Volume: calculated and measured

β-LiIO3. Calculations give 14.64 Å³/atom with r2SCAN meta-GGA. Measurements give 14.76 Å³/atom (diffraction) and 14.49 Å³/atom (diffraction).

Ce6Mg23Sb (Fm-3m). Calculations give 26.08 Å³/atom with r2SCAN meta-GGA. In the lab it is 26.08 Å³/atom (298 K, diffraction).

SrHfF6 (P21/c). Calculations give 16.01 Å³/atom with r2SCAN meta-GGA. Experiment gives 15.94 Å³/atom (293 K, diffraction).

ZnMn2O4 (I41/amd). Calculations give 10.64 Å³/atom with r2SCAN+rVV10, 10.66 Å³/atom with vdW-DF-cx, 11.55 Å³/atom with RPBE, 10.75 Å³/atom with r2SCAN meta-GGA and 10.57 Å³/atom with GGA-PBEsol. Experiment gives 10.80 Å³/atom (diffraction).

Th6Mn23-type Y6Fe23 (Fm-3m). Calculations give 15.3 Å³/atom with r2SCAN meta-GGA. Measurements give 15.35 Å³/atom (diffraction).

CsCl-type LuPd. Calculations give 18.77 Å³/atom with DFT-LDA, 20.39 Å³/atom with HSE06 hybrid DFT, 19.93 Å³/atom with r2SCAN meta-GGA, 21.14 Å³/atom with BLYP and 19.46 Å³/atom with GGA-PBEsol. Experiment gives 20.04 Å³/atom (diffraction) and 19.91 Å³/atom (diffraction).

C10H7N3S2 (P21/m). Calculations give 11.28 Å³/atom with r2SCAN+rVV10. In the lab it is 11.91 Å³/atom (diffraction).

KBaPS4 (Pnma). Calculations give 28.44 Å³/atom with r2SCAN meta-GGA and 27.35 Å³/atom with r2SCAN+rVV10. Experiment gives 28.05 Å³/atom (diffraction).

LaBN2 (P-1). Calculations give 12.64 Å³/atom with HSE06 hybrid DFT, 12.98 Å³/atom with MACE-MPA-0 (machine-learned potential), 12.4 Å³/atom with GGA-PBEsol, 12.76 Å³/atom with r2SCAN meta-GGA and 12.61 Å³/atom with r2SCAN+rVV10. In the lab it is 12.64 Å³/atom (diffraction).

kosnarite (KZr2(PO4)3). Calculations give 14.82 Å³/atom with r2SCAN meta-GGA. In the lab it is 14.53 Å³/atom (diffraction).

C6H5O3PSn (Cc). Calculations give 11.48 Å³/atom with r2SCAN+rVV10. In the lab it is 12.30 Å³/atom (293 K, diffraction).

Cu2(CH4N2S)(CN)2 (P21). Calculations give 12.09 Å³/atom with r2SCAN meta-GGA. Measurements give 11.89 Å³/atom (293 K, diffraction).

PdCl2 (Pnnm). Calculations give 26 Å³/atom with r2SCAN meta-GGA and 25.01 Å³/atom with GGA-PBEsol. In the lab it is 23.33 Å³/atom (diffraction).

C4H12Cl3CuN2 (C2/c). Calculations give 9.87 Å³/atom with r2SCAN+rVV10. In the lab it is 10.12 Å³/atom (100 K, diffraction).

C44H26 (P-1). Calculations give 9.23 Å³/atom with r2SCAN+rVV10. Experiment gives 9.60 Å³/atom (296 K, diffraction).

AgC3O3N2H3S (P21/c). Calculations give 10.58 Å³/atom with r2SCAN+rVV10 and 10.74 Å³/atom with r2SCAN+D4. In the lab it is 11.23 Å³/atom (298 K, diffraction).